Computed values

| Formula | Symmetry | measured | Method | Remark | Result |
|---|---|---|---|---|---|
| hexagonal Ru3W | P6_3/mmc | - | PBEsol+DMFT | - | γel 11.156 mJ/(mol K²) |
| orthorhombic ZrMoHfCN2 | Cmcm | - | PBEsol+DMFT | - | γel 11.448 mJ/(mol K²) |
| orthorhombic NiSe5 | Cmmm | - | r2SCAN+rVV10 | - | E_above_hull 111 meV per atom; cohesive energy per atom 3.13 eV/atom; DOS(EF) 0.20 per eV per atom; unenhanced Sommerfeld coefficient γ 2.82 mJ/(mol K²); D_calc 5.89 g/cm3 |
| cubic ruthenium ditelluride (RuTe2) | - | heat capacity = 72.42 J/(mol K) (powder, 298.15 K, adiabatic calorimetry) | r2SCAN, quasi-harmonic to first order, at constant pressure, with the electrons' part, if any | - | r2SCAN isobaric heat capacity at 300 K 71.7 J/(mol K) |
| CaAuZn2Si | I4mm | - | r2SCAN | - | E_above_hull 0.0 meV per atom; cohesive energy per atom 3.12 eV/atom; DOS(EF) 0.28 per eV per atom; unenhanced Sommerfeld coefficient γ 3.30 mJ/(mol K²); D_calc 7.05 g/cm3; E_form (SOC) -0.509 eV/atom |
| tetragonal RhMoNb6 | I4/mmm | - | r2SCAN | - | E_above_hull 26 meV per atom; cohesive energy per atom 6.38 eV/atom; DOS(EF) 0.63 per eV per atom; unenhanced Sommerfeld coefficient γ 11.92 mJ/(mol K²); D_calc 9.17 g/cm3 |
| monoclinic BaAs2O6 | C2/c | - | r2SCAN | - | CV at 50 K 32.4 J/(mol K); CV at 100 K 71.1 J/(mol K); CV at 200 K 126.9 J/(mol K); CV at 298 K 162.0 J/(mol K); CV at 600 K 203.4 J/(mol K); CV at 1000 K 216.0 J/(mol K) |
| orthorhombic nickel orthovanadate (Ni3V2O8) | Cmce | volume = 10.74 Å³/atom (diffraction), density = 4.86 g/cm³ (powder, X-ray density, X-ray and neutron diffraction), bulk modulus = 139 GPa (orthorhombic kagome staircase, 300 K, high-pressure synchrotron powder XRD) | r2SCAN+U | - | equilibrium volume at 300 K 10.81 Å³/atom; mass density at 300 K 4.80 g/cm3; static bulk modulus 142 GPa; bulk modulus of elasticity at 0 K 139 GPa; bulk modulus of elasticity at 300 K 137 GPa; Cp(300 K) 242 J/(mol K) |
| monoclinic nickel cobalt pyrophosphate (NiCoP2O7) | C2 | - | r2SCAN+U | - | S_vib at 50 K 13 J/(mol K); S_vib at 100 K 46 J/(mol K); S_vib at 200 K 121 J/(mol K); S_vib at 298 K 185 J/(mol K); S_vib at 600 K 332 J/(mol K); S_vib at 1000 K 460 J/(mol K) |
| orthorhombic Ir11Mg6B5 | Pmm2 | - | r2SCAN | - | E_above_hull 3 meV per atom; cohesive energy per atom 5.93 eV/atom; DOS(EF) 0.25 per eV per atom; unenhanced Sommerfeld coefficient γ 12.8 mJ/(mol K²); D_calc 13.47 g/cm3; E_form (SOC) -0.478 eV/atom |
| orthorhombic ZrSc3 | Imm2 | - | r2SCAN | - | E_above_hull 19 meV per atom; cohesive energy per atom 4.43 eV/atom; DOS(EF) 1.09 per eV per atom; unenhanced Sommerfeld coefficient γ 10.24 mJ/(mol K²); D_calc 3.86 g/cm3 |
| wurtzite AlP | P63mc | AlP (F-43m): heat capacity = 42.04 J/(mol K) (298.15 K), standard entropy = 11.3 cal/(mol K) (298 K); AlP (zinc blende, F-43m): linear thermal expansion coefficient = 4.5 10⁻⁶/K | PET-OMAD-S (machine-learned potential) | - | mean linear expansion coefficient α at 300 K 2.119 ppm/°C; thermodynamic Grüneisen parameter γth at 300 K 0.311; Cp (300 K) 41.50 J/(mol K); 298.15 K entropy 44.02 J/(mol K) |
| orthorhombic Sc5Si2Bi2 | Cmce | - | r2SCAN | - | E_above_hull 0.0 meV per atom; cohesive energy per atom 4.63 eV/atom; DOS(EF) 0.57 per eV per atom; unenhanced Sommerfeld coefficient γ 12.15 mJ/(mol K²); D_calc 5.79 g/cm3; E_form (SOC) -0.835 eV/atom |
| epsilon′-Ag17Mg54 | - | - | r2SCAN | - | E_above_hull 0.0 meV per atom; cohesive energy per atom 2.12 eV/atom; DOS(EF) 0.32 per eV per atom; unenhanced Sommerfeld coefficient γ 54.0 mJ/(mol K²); D_calc 3.61 g/cm3 |
| Ca3Ga2P4 | Pnnm | - | r2SCAN | - | CV at 50 K 43.2 J/(mol K); CV at 100 K 117.0 J/(mol K); CV at 200 K 183.6 J/(mol K); CV at 298 K 204.3 J/(mol K); CV at 600 K 219.6 J/(mol K); CV at 1000 K 222.3 J/(mol K) |
| orthorhombic SnAl2MgBa | Imm2 | - | r2SCAN | - | E_above_hull 69 meV per atom; cohesive energy per atom 3.20 eV/atom; DOS(EF) 0.25 per eV per atom; unenhanced Sommerfeld coefficient γ 3.00 mJ/(mol K²); D_calc 4.18 g/cm3; E_form (SOC) -0.361 eV/atom |
| rhombohedral Ga3In2 | R-3m | - | r2SCAN | - | E_above_hull 77 meV per atom; cohesive energy per atom 2.59 eV/atom; DOS(EF) 0.35 per eV per atom; unenhanced Sommerfeld coefficient γ 4.10 mJ/(mol K²); D_calc 6.69 g/cm3 |
| Y3InGe2 | Pnma | - | r2SCAN | - | E_above_hull 169 meV per atom; cohesive energy per atom 4.49 eV/atom; DOS(EF) 0.40 per eV per atom; unenhanced Sommerfeld coefficient γ 5.64 mJ/(mol K²); D_calc 5.86 g/cm3 |
| cubic zirconium vanadate (ZrV2O7) | Pa-3 | - | r2SCAN, harmonic, at constant volume | - | CV(298 K) from r2SCAN harmonic phonons 184 J/(mol K) |
| Zr2WN2 | P4/nmm | - | r2SCAN, harmonic | - | ratio of upper to lower edge energy of the lowest-energy phonon gap with the r2SCAN meta-GGA (taken as 1 if gapless) 1.64; zero-point energy (r2SCAN) 58.4 meV per atom; vibrational contribution to the entropy at 298 K using the r²SCAN functional 105.5 J/(mol K) |
| Ir5Co7 | P3m1 | - | PBEsol+DMFT | not the ground state | γel 138.5 mJ/(mol K²) |
| orthorhombic IrCu2O6 | Pnnm | - | r2SCAN | - | E_above_hull 118 meV per atom; cohesive energy per atom 4.12 eV/atom; DOS(EF) 0.51 per eV per atom; unenhanced Sommerfeld coefficient γ 10.89 mJ/(mol K²); D_calc 7.35 g/cm3; E_form (SOC) -0.575 eV/atom |
| orthorhombic Ga2Ta5As | Fmmm | - | r2SCAN | - | E_above_hull 17 meV per atom; cohesive energy per atom 6.43 eV/atom; DOS(EF) 0.57 per eV per atom; unenhanced Sommerfeld coefficient γ 10.72 mJ/(mol K²); D_calc 14.09 g/cm3; E_form (SOC) -0.405 eV/atom |
| monoclinic Ru8Bi2BaO24 | Cm | - | harmonic phonons (r2SCAN+rVV10, with PBEsol+U's Born charges) | - | ratio of upper to lower edge energy of the lowest-energy phonon gap with the r2SCAN meta-GGA (taken as 1 if gapless) 1.13; zero-point energy (r2SCAN) 67.6 meV per atom; vibrational contribution to the entropy at 298 K using the r²SCAN functional 686 J/(mol K); CV(298 K) from r2SCAN harmonic phonons 658 J/(mol K) |